{"compound": "KAlW2O8", "space_group": "P-3m1", "method": "r²SCAN", "enthalpy of formation [eV atom⁻¹]": -2.55}
{"compound": "CaCuSe2", "space_group": "P4/mmm, tetragonal", "method": "revPBE", "enthalpy of formation [eV atom⁻¹]": -0.86}
{"compound": "Cs2AuCl4", "space_group": "Cmmm", "method": "r2SCAN+rVV10", "enthalpy of formation [eV atom⁻¹]": -1.57}
{"compound": "half-Heusler ScNiSb", "method": "PBEsol", "enthalpy of formation [eV atom⁻¹]": -0.95}
{"compound": "AcPaPt2P2", "space_group": "P-3m1, trigonal", "method": "r²SCAN", "enthalpy of formation [eV atom⁻¹]": -1.38}
{"compound": "Sr2RhNbO6", "space_group": "P2_1/c, monoclinic", "method": "PBE", "enthalpy of formation [eV atom⁻¹]": -2.40}
{"compound": "MgNi3C", "space_group": "Pm-3m", "method": "r²SCAN", "enthalpy of formation [eV atom⁻¹]": -0.11}
{"compound": "K3BP2", "space_group": "C2/c, monoclinic", "method": "r²SCAN", "enthalpy of formation [eV atom⁻¹]": -0.55}
{"compound": "Bi(IO3)3", "space_group": "R-3, rhombohedral", "method": "r2SCAN+rVV10", "enthalpy of formation [eV atom⁻¹]": -0.56}
{"compound": "SrHfTe3", "space_group": "Pnma, orthorhombic", "method": "r2SCAN+rVV10", "enthalpy of formation [eV atom⁻¹]": -1.35}
{"compound": "SrMg2P2", "space_group": "P-3m1, trigonal", "method": "r²SCAN", "enthalpy of formation [eV atom⁻¹]": -1.16}
{"compound": "Sn2(BF4)F3", "space_group": "P3m1", "method": "r2SCAN+rVV10", "enthalpy of formation [eV atom⁻¹]": -2.71}
{"compound": "CsCrCl3", "space_group": "Pm-3m", "method": "r2SCAN+rVV10", "enthalpy of formation [eV atom⁻¹]": -1.89}
{"compound": "Hf3ZrO4Se4", "space_group": "R3, rhombohedral", "method": "r²SCAN", "enthalpy of formation [eV atom⁻¹]": -2.62}
{"compound": "LaNI", "space_group": "C2/m, monoclinic", "method": "r²SCAN", "enthalpy of formation [eV atom⁻¹]": -1.55}
{"compound": "CoB2O3F2", "space_group": "R32, rhombohedral", "method": "r2SCAN+U+rVV10", "enthalpy of formation [eV atom⁻¹]": -2.36}
{"compound": "TlScO2", "space_group": "Pmmn, orthorhombic", "method": "r²SCAN", "enthalpy of formation [eV atom⁻¹]": -2.58}
{"compound": "A15 Mo3Ga", "space_group": "Pm-3n", "method": "r2SCAN+SOC", "enthalpy of formation [eV atom⁻¹]": -0.19, "experiment": "formation enthalpy = -66.4 kJ/mol, or -0.172 eV/atom (powder, high-temperature direct synthesis calorimetry)"}
{"compound": "Co3V2O8", "space_group": "C2/m", "method": "r2SCAN+U", "enthalpy of formation [eV atom⁻¹]": -1.92}
{"compound": "shandite-type Ni3Sn2S2", "space_group": "R-3m", "method": "PW91", "enthalpy of formation [eV atom⁻¹]": -0.37}
{"compound": "Hg2O", "space_group": "Pccn, orthorhombic", "method": "r2SCAN+rVV10", "enthalpy of formation [eV atom⁻¹]": -0.25}
{"compound": "Cu3Rh4O8", "space_group": "R-3m, rhombohedral", "method": "r²SCAN", "enthalpy of formation [eV atom⁻¹]": -0.78}
{"compound": "ZrPtGe", "space_group": "F-43m", "method": "PBE", "enthalpy of formation [eV atom⁻¹]": -1.02}
{"compound": "Cs2MgPd3Tl4", "space_group": "R-3m, rhombohedral", "method": "r²SCAN", "enthalpy of formation [eV atom⁻¹]": -0.31}